Computed values

Calculations on the La-Ag-Al compound LaAg₂Al₂ [P4/nmm] with DFT-r2SCAN yield a Re(ε) at 633 nm of -2.6 and an ε″(633 nm) of 15.

With r²SCAN+rVV10, we obtain for the CaF₂(110)/NaLuS₂(101̄4) interface, coincidence cell 2 an interfacial work of separation of 1.03 J m-2, a shortest distance across the interface of 2.19 Å and a dipole-induced potential shift at the interface of -1.56 eV.

With r²SCAN+rVV10, we obtain for a neutral V_F center in Sn₂(BF₄)F₃ [Pnma] (lattice site 8d, (x, y, z) = (0.16, 0.5, 0.86), μ_F at the F-rich limit) a formation energy of 4.9 eV.

With r²SCAN+rVV10, we obtain for the Ni₂Si(001)/SrTiN₂(001) interface a shortest distance across the interface of 1.76 Å and a dipole-induced potential shift at the interface of 3.57 eV.

Calculations on InAlSe₂Te [Cm] with r²SCAN+rVV10 yield a volume of 26 Å³ per atom.

With PET-MAD-S 1.6 (machine-learned potential), we obtain for Ba₄Cd₂Sb₃P [Cm] (using the Ba₄Zn₂Sb₃P cell parameters) a lowest ω_opt(Γ) (< 0 if imaginary) of 32.09 1/cm.

Calculations on electrons in ordered Mg₀.₂₅Zn₀.₇₅O [Pmn2₁] with r²SCAN + SOC yield a thermopower at 600 K for a doping level of 1e+18 cm⁻³ of -413 uV/K, a thermopower at 600 K for a doping level of 1e+19 cm⁻³ of -222 uV/K and a thermopower at 600 K for a doping level of 1e+20 cm⁻³ of -76 uV/K.

Calculations on interstitial F in rutile ZnF2 [P42/mnm] with r²SCAN with HSE06 band edges yield a zero-phonon line for electron capture in charge state 0 of 4.29 eV, a Franck–Condon shift for electron capture at charge 0 of 2.53 eV, a luminescence peak if a centre of charge 0 captures an electron radiatively of 1.76 eV and a FWHM at 300 K of the luminescence from electron capture by a centre of charge 0 of 0.99 eV.

Calculations on the niobium nickel boride NbNiB [Cmcm] with DFT-r2SCAN yield a closest B–B contact distance of 1.79 Å, a shortest Ni–B bond length of 2.25 Å and a shortest Nb–B bond length of 2.40 Å.

With DFT-r2SCAN, we obtain for the Ca-Zn-Ga compound Ca₃Zn₄Ga₂ [C2/m] a volume-specific absorption cross-section σ_abs/V of a small sphere in H₂O (400–700 nm) of 18 μm²/μm³ and a volume-specific absorption cross-section σ_abs/V of a small sphere in H₂O (700–1350 nm) of 5.9 μm²/μm³.

Calculations on the rubidium potassium nickel fluoride Rb₂KNiF₆ [I4/mmm] with r²SCAN+U yield an effective DOS Nv (T = 300 K) of 5.7e+20 per cm³, an E(VB) − E(VB−1) in the spin channel of the valence-band maximum of 1.10 eV and an energy distance to the opposite-spin VBM of 1.03 eV.

With HISS, we obtain for a Fe_Ir center in Nb-Ir-Ga-Bi compound Nb₂Ir₂GaBi [Fdd2] (1-in-8 replacement) a theoretical max. energy gap near EF of 0.244 eV, a theoretical HOMO-LUMO gap of 0.244 eV, a net spin magnetic moment per cell of 1 Bohr magnetons and a largest atomic spin magnetic moment of 2.410 Bohr magnetons.

Calculations on holes in calcium cobalt scandium oxide Ca₃CoScO₆ [R3̄c] with r²SCAN+U + SOC yield a thermopower at 300 K for a doping level of 1e+18 cm⁻³ of 628 uV/K, a thermopower at 300 K for a doping level of 1e+19 cm⁻³ of 430 uV/K, a thermopower at 300 K for a doping level of 1e+20 cm⁻³ of 240 uV/K and a thermopower at 300 K for a doping level of 1e+21 cm⁻³ of 97 uV/K.

With DFT-HSE06, we obtain for TiS3 [P21/m] a volume of 20 Å³ per atom. When TiS3 (P21/m) is measured, the volume is 18.12 Å³/atom (293 K, diffraction).

With r²SCAN + SOC, we obtain for C₁₂H₁₁Br₂HgN₃O₂ [P1̄] a spin splitting ΔEVB of 0.00 meV, a k-linear spin-splitting coefficient of the valence band of 0.00 eV Å, a conduction-band spin splitting of 0.00 meV and a conduction-band spin-splitting coefficient α of 0.00 eV Å.

With DFT-r2SCAN, we obtain for Ga₂Al₂NAs₃ [P4̄m2] (under biaxial strain of +2.25% in the (001) plane) a relative change in the (001) interplanar spacing of -2.190 %.

With DFT-r2SCAN, we obtain for TiMoSn4 [I4/mcm] a Ti 3d partial density of states at the Fermi level per eV per Ti atom of 0.77, a Mo 4d partial density of states at the Fermi level per eV per Mo atom of 0.46, a Sn 5s partial density of states at the Fermi level per eV per Sn atom of 0.019 and a Sn 5p partial density of states at the Fermi level per eV per Sn atom of 0.13.

Calculations on Pm-3m NdZn(100) on Pnma IrSi(011) with r²SCAN+rVV10 yield an interfacial work of separation of 3.43 J m-2, a shortest distance across the interface of 2.86 Å and a contact potential Vc of -1.79 eV.

Calculations on the W-Ru-Pt compound W₅RuPt₄ [P4/mmm] with DFT-r2SCAN yield a free-carrier plasma frequency of 5.34 eV, a Fermi velocity vF (rms) of 5.41 ×10⁵ m/s, an interconnect figure of merit ρλ of 11.0 ×10⁻¹⁶ Ω m², an ωp,min of 2.98 eV, a maximum plasma energy ħω_p of 6.19 eV and a figure of merit ρλ along the optimal transport axis of 8.01 ×10⁻¹⁶ Ω m².

With DFT-r2SCAN, we obtain for the lithium europium ruthenium oxide LiEu₂RuO₆ [P2₁/c] a volume of 12 Å³ per atom.

With DFT-PBEsol, we obtain for ZrGeO₄ [Cmmm] (under biaxial strain of -1.5% in the (001) plane) (remark: without LO-TO splitting) a highest optical phonon frequency at Γ of 809 1/cm. In experiments on unstrained ZrGeO4 (I41/a), the highest zone-centre phonon is 802 cm⁻¹ (powder, Raman spectroscopy).

With r²SCAN+rVV10, we obtain for the niobium fluoride NbF₅ [Pnma] a me*[100] of 2.3 mₑ and a me* along c of 5.6 mₑ.

Calculations on the (001) face of hafnium copper silicide Hf₂CuSi₄ [Cmcm] (5.5 Å thick) with BEEF-vdW (remark: doubtful: it includes the strain energy of another functional's geometry) yield a surface formation energy of 2.0 J m-2.

Calculations on KNa₂SbSeS₃ [Cm] with evGW@r²SCAN yield a theoretical energy gap of 4.4 eV.